Computed values

With vdW-DF2, we obtain for a two-dimensional crystal of ordered GaSe₀.₅S₀.₅ in Imm2 (thickness 1 layer) a mean electron mass of 0.20 m_e.
With r2SCAN, we obtain for the (100) surface of K4Na2Si6O15 in C2/c (ending in half a plane of K over O) an outer atoms move out from slab middle (K) of -0.48 Å.
Calculations on TiMn₂Sb in Fm3̄m with r2SCAN yield a states at Fermi level with spin-orbit coupling of 0.31 per eV per atom.
With PBEsol, we obtain for Ta3Mn8Mg in P3m1 a volume of 12.6 Å³/atom.
Calculations on Al₃Ru in P4₂/mnm with HSE06 yield a calculated band gap of 0.48 eV.
With r2SCAN+rVV10, we obtain for In₄HgBr₄ in C2/m an electron mass (along b) of 0.31 m_e, an electron mass (at 21° from the normal to the ab plane) of 0.32 m_e and an electron mass (along [10−1]) of 0.65 m_e.
Calculations on Ag₂Ba₃Te₄ in C2/m with HSE06 + spin-orbit coupling yield a undoped conductivity over relaxation time (best conducting, 900 K) of 0.00013 ×10¹⁸ per Ω m s, a undoped conductivity over relaxation time (second, 900 K) of 7.1e-05 ×10¹⁸ per Ω m s and a undoped conductivity over relaxation time (third, 900 K) of 3.4e-05 ×10¹⁸ per Ω m s.
With r2SCAN, we obtain for a neutral missing Ta atom (V_Ta) in TaSr₂O₃N in Cmcm (Ta-rich growth conditions) a defect formation energy of 10.01 eV.
Calculations on CuNdOTe in P4/nmm with r2SCAN + spin-orbit coupling yield a undoped Seebeck coefficient (900 K) of 38 μV/K.
When Al2S3 (P61) is measured, the band gap is 4.1 eV. With HSE06, we obtain for aluminum sulfide (Al₂S₃) in Cm a calculated band gap of 3.08 eV.
With sX-LDA, we obtain for Re₃S₃SeTe₂ in Cm (remark: doubtful) a largest spin moment on one atom of 1.292 μB.
With PBEsol, we obtain for Ni₂RhIr₇ in P3m1 (-1.5% uniaxial strain parallel to [0001]) an energy relative to the unstrained cell of 3.791 meV/atom and a uniaxial stress, positive in tension of -6.517 GPa.
Calculations on BiSr₄NTe in I4mm with r2SCAN+rVV10 yield a volume of 31.4 Å³/atom.
With r2SCAN, we obtain for InAg₂Ca₃ in P4/mmm a volume of 26.1 Å³/atom.
Calculations on RhTaTi in Cmcm with r2SCAN yield a colour CIELAB (L*) of 81, a colour CIELAB (a*) of -1, a colour CIELAB (b*) of 4 and a colour CIELAB (C*) of 4.
Calculations on RhOF in P21 with r2SCAN yield an energy above hull of 96 meV/atom, a cohesive energy of 4.26 eV/atom and a density of 6.59 g/cm³.
Experiment gives C (cubic, Fd-3m) a bulk modulus of 442 GPa (298 K). With r2SCAN+rVV10, we obtain for rhombohedral C60 polymer (carbon) in R3̄m a bulk modulus of 56 GPa.
With r2SCAN, we obtain for Nd₃Si₂O₈Cl in C2/c a field gradient Vzz (Si) of -1.64 ×10²¹ V/m², a field gradient's asymmetry (Si) of 0.41, a field gradient Vzz (Cl) of -3.77 ×10²¹ V/m², a field gradient's asymmetry (Cl) of 0.28, a quadrupole coupling size (Cl) of 7.45 MHz and a highest NQR line (Cl) of 3.78 MHz.
Calculations on CaAl2ZrO6 in P4/mmm with MACE-MPA-0 (machine-learned potential) yield an energy of formation of -3.03 eV/atom.
Calculations on Al₄RuCaSi₂ in P4/mmm with r2SCAN yield an interband ε2 (0.5 eV) of 19, an interband ε2 (0.75 eV) of 25, an interband ε2 (1 eV) of 24, an interband ε2 (1.25 eV) of 27, an interband ε2 (1.5 eV) of 27 and an interband ε2 (2 eV) of 19.
With a hydrogen-like model (on r2SCAN+rVV10's band mass), we obtain for an I atom occupying a Te lattice site (I_Te) in B8 magnesium telluride (remark: a hydrogen-like estimate) a defect's donor level, below the conduction-band bottom of 0.01 eV and a defect's deepest level, from the nearer band edge of 0.01 eV.
Measurements on KGdMo2O8 (Pbcn) find a volume of 15.51 Å³/atom (293 K, diffraction). Calculations on potassium gadolinium molybdate (KGdMo₂O₈) in P1̄ with r2SCAN yield a volume of 14.4 Å³/atom.
With r2SCAN, we obtain for Y5In3 in P63/mcm a colour CIELAB (L*) of 77, a colour CIELAB (a*) of 4, a colour CIELAB (b*) of 12 and a colour CIELAB (C*) of 13.
With r2SCAN, we obtain for the ordered ZnI₁.₅Cl₁.₅ (111̄) surface in C2 a surface energy of 0.15 J/m2.